Computed values

* PdPtScZn (space group I4̄m2): r²SCAN lattice constant a 4.125 Å, lattice constant c 7.344 Å, density 10.95 g/cm³, mean distance to the nearest neighbour 2.761 Å
* ordered MgS₀.₂Se₀.₂Te₀.₆ (space group R3m), under uniaxial strain of +0.8% in the [0001] direction: r²SCAN lattice constant a 4.368 Å, lattice constant c 54.36 Å, density 3.413 g/cm³, mean distance to the nearest neighbour 2.629 Å, shortest distance from S to its first shell of neighbours 2.451 Å, longest distance from S to its first shell of neighbours 2.602 Å
* 4H-stannic sulfide: r2SCAN+D3(BJ) lattice constant a 3.658 Å, lattice constant c 11.90 Å, density 4.403 g/cm³, mean distance to the nearest neighbour 2.569 Å, mean distance from Sn to its 6 nearest neighbours 2.569 Å; vs lab value: a = 3.645 Å (4H); SnS2 (hexagonal, P-3m1): density = 4.5 g/cm³
* silver orthomolybdate (space group Fd3̄m): BLYP lattice constant a 9.586 Å; vs lab value: a = 9.313 Å (spinel type)
* As₅Ga₅InP (space group Pm), Zn replacing Ga (site 4 of 5), 1 out of 10: r²SCAN lattice constant a 6.971 Å, lattice constant b 4.024 Å, lattice constant c 9.916 Å, mean distance from the doped site to its 4 nearest neighbours 2.448 Å, change in volume per atom -0.202 %
* L12-ordered Au₃Cu, Pt replacing Au, 1 out of 24: r²SCAN lattice constant a 4.003 Å, mean distance from the doped site to its 12 nearest neighbours 2.804 Å, change in volume per atom -0.651 %
* Na3NbS2Se2 (space group Fmm2), Sb substituting for Se, 1 in 8: GGA-PBEsol lattice constant a 9.314 Å, lattice constant b 11.00 Å, lattice constant c 7.571 Å, mean distance from the doped site to its nearest neighbour 2.690 Å, change in volume per atom 2.051 %
* Cl₆PtRa (space group R3̄m), +0.75% (0001) biaxial strain: HSE lattice constant a 9.772 Å, lattice constant c 8.119 Å, density 4.703 g/cm³, mean distance to the nearest neighbour 2.439 Å, shortest distance from Pt to its first shell of neighbours 2.320 Å, longest distance from Pt to its first shell of neighbours 2.320 Å
* Mn6BSi2 (space group P-62m), spins ferromagnetic: r²SCAN lattice constant a 6.378 Å, lattice constant c 3.063 Å, density 6.105 g/cm³, mean distance to the nearest neighbour 2.342 Å
* LiNbO3-type zinc metatitanate, under uniaxial strain of -0.8% in the [11̄00] direction: r²SCAN lattice constant a 5.057 Å, lattice constant c 13.78 Å, density 5.235 g/cm³, mean distance to the nearest neighbour 1.886 Å, shortest distance from O to its first shell of neighbours 1.852 Å, longest distance from O to its first shell of neighbours 2.251 Å; vs lab value: unstrained ZnTiO3 (R3c): a = 5.095, c = 13.718 Å (powder X-ray diffraction); unstrained ZnTiO3 (R-3): density = 5.16 g/cm³
* tungsten tetraboride (space group P6₃/mmc): optB88-vdW lattice constant a 2.963 Å, lattice constant c 11.003 Å
* Lu₅Sn₃ (space group P6₃/mcm): optB88-vdW lattice constant a 8.718 Å, lattice constant c 6.352 Å
* Al₂AsBP₂ (space group P3m1): r²SCAN lattice constant a 3.710 Å, lattice constant c 9.218 Å, density 3.047 g/cm³, mean distance to the nearest neighbour 2.188 Å, shortest distance from B to its first shell of neighbours 1.969 Å, longest distance from B to its first shell of neighbours 1.969 Å
* TiSi2-type Al₂Ru, under uniaxial strain of -1.5% in the [010] direction: HSE lattice constant a 4.701 Å, lattice constant b 7.846 Å, lattice constant c 8.775 Å, density 6.362 g/cm³, mean distance to the nearest neighbour 2.564 Å, shortest distance from Al to its first shell of neighbours 2.564 Å; vs lab value: Al2Ru (Fddd): a = 4.716, b = 8.011, c = 8.788 Å (powder, X-ray Rietveld refinement, on the paper's own axes); unstrained Al2Ru (Fddd): density = 6.206 g/cm³ (X-ray)
* lanthanum diphosphide (space group Cc), Ba replacing La (site 3 of 4), 1 out of 8: r²SCAN lattice constant a 12.70 Å, lattice constant b 14.09 Å, lattice constant c 8.939 Å, mean distance from the doped site to its 10 nearest neighbours 3.234 Å, change in volume per atom 2.343 %
* MgTe (space group F-43m), at 4.5 GPa: HSE lattice constant a 6.250 Å, density 4.134 g/cm³, mean distance to the nearest neighbour 2.706 Å, shortest distance from Te to its first shell of neighbours 2.706 Å, longest distance from Te to its first shell of neighbours 2.706 Å, change in volume -9.384 %; vs lab value: MgTe (wurtzite, P63mc) at ambient pressure: density = 3.86 g/cm³ (calculated density); MgTe (zincblende, F-43m) at ambient pressure: a = 6.42 Å